Fr2RbCmF6 (Fm-3m) by HSE06 → calculated direct gap E_g^dir 5.26 eV, calculated band gap in the presence of spin-orbit coupling 4.48 eV
As1 Hg1 P1 (P1) by HSE06 → calculated direct gap E_g^dir 0.64 eV, calculated band gap in the presence of spin-orbit coupling 0.39 eV, calculated lowest direct bandgap including spin-orbit interaction 0.53 eV
orthorhombic sodium manganese dioxide by HSE06 → calculated direct gap E_g^dir 3.50 eV
Bi3 O8 Sb1 (P-1) by HSE06 → calculated direct gap E_g^dir 2.98 eV, calculated band gap in the presence of spin-orbit coupling 2.82 eV
orthorhombic erbium chromite by HSE06 (remark: 4f levels left out) → calculated direct gap E_g^dir 4.52 eV [measured: optical gap = 3.28 eV (from a Tauc plot for a direct gap, at an unstated temperature, by diffuse reflectance, on a powder)]
Ba3 Ca1 O9 Rh2 (P-3m1) by HSE06 → calculated direct gap E_g^dir 0.62 eV
Al2 As3 In1 (I-42d) by r2SCAN+rVV10 → calculated direct gap E_g^dir 1.74 eV
Al3 Cu1 Sb2 Te2 (P-4m2) by HSE06 → calculated direct gap E_g^dir 1.67 eV, calculated band gap in the presence of spin-orbit coupling 1.45 eV, volumetric mass density 4.68 g/cc, E_compound − E_competing phases 10 meV per atom
LiAcO(TeO3) (P21/m) by HSE06 → calculated direct gap E_g^dir 4.12 eV, calculated band gap in the presence of spin-orbit coupling 4.04 eV, calculated lowest direct bandgap including spin-orbit interaction 4.10 eV
F7 Sc1 V1 (Cmcm) by r2SCAN+U → calculated direct gap E_g^dir 1.71 eV
Ca4 F3 Mg4 O17 P4 (C2) by HSE06 → calculated direct gap E_g^dir 3.48 eV
Cu2BrCl3 (C2/m) by HSE06 → calculated direct gap E_g^dir 2.34 eV
2H-tantalum(IV) sulfide by HSE06 → calculated direct gap E_g^dir 0.47 eV
Ag1 K3 Np2 Se6 (C2/m) by r2SCAN+rVV10 → calculated direct gap E_g^dir 0.89 eV, calculated band gap in the presence of spin-orbit coupling 0.78 eV
Ba3 Dy2 P4 S16 (Pbcn), on the r2SCAN structure by r2SCAN0 (remark: 4f levels left out) → calculated direct gap E_g^dir 4.35 eV
TlCoCl3 (thallium cobalt trichloride) (Pbca) by HSE06 → calculated direct gap E_g^dir 4.18 eV, calculated band gap in the presence of spin-orbit coupling 4.15 eV
H2 I4 Pr1 Tb1 (P-6m2) by HSE06 (remark: 4f levels left out) → calculated direct gap E_g^dir 3.75 eV, calculated band gap in the presence of spin-orbit coupling 3.39 eV, calculated lowest direct bandgap including spin-orbit interaction 3.64 eV
C10H8N4O14SYb2 (C2/c) by HSE06 → calculated direct gap E_g^dir 3.96 eV
NaBa3NbO6 (R-3c) by HSE06 → calculated direct gap E_g^dir 4.64 eV, calculated band gap in the presence of spin-orbit coupling 4.63 eV
C14H13BrO4 (P-1) by HSE06 → calculated direct gap E_g^dir 4.00 eV, calculated band gap in the presence of spin-orbit coupling 3.96 eV
Bi4 O9 Zn1 (P2/c) by HSE06 → calculated direct gap E_g^dir 2.38 eV, calculated band gap in the presence of spin-orbit coupling 2.36 eV, calculated lowest direct bandgap including spin-orbit interaction 2.36 eV
Co1 Mn1 S3 (P-1) by HSE06 → calculated direct gap E_g^dir 0.88 eV
Tl2Y2PaS6 (C2/m) by r2SCAN+rVV10 → calculated direct gap E_g^dir 0.70 eV, calculated band gap in the presence of spin-orbit coupling 0.49 eV
Na2 O8 P2 U1 (P-3) by HSE06 → calculated direct gap E_g^dir 3.59 eV
C9H9N3O2 (P-1) by HSE06 → calculated direct gap E_g^dir 2.33 eV, calculated band gap in the presence of spin-orbit coupling 2.30 eV
As1 Ba1 Cu1 (P-6m2) by HSE06 → calculated direct gap E_g^dir 1.30 eV, calculated band gap in the presence of spin-orbit coupling 0.57 eV
La2ZrS5 (Pnma) by HSE06 → calculated direct gap E_g^dir 1.87 eV, calculated band gap in the presence of spin-orbit coupling 1.86 eV
Bi1 In3 S6 (P21/m) by HSE06 → calculated direct gap E_g^dir 2.75 eV, volumetric mass density 4.48 g/cc, E_compound − E_competing phases 24 meV per atom
2H-niobium disulphide by r2SCAN+rVV10 → calculated direct gap E_g^dir 0.28 eV
F8 Na6 Pd1 (Fm-3m) by HSE06 → calculated direct gap E_g^dir 4.07 eV
cubic lead hafnate (Pm-3m) by HSE06 → calculated direct gap E_g^dir 3.50 eV, calculated band gap in the presence of spin-orbit coupling 3.12 eV, calculated lowest direct bandgap including spin-orbit interaction 3.12 eV [measured: PbHfO3 (perovskite, Pbam): band gap = 3.4 eV (optical measurement)]
ordered Hf0.5Zr0.5S3 (Pm) by r2SCAN+rVV10 → calculated direct gap E_g^dir 1.49 eV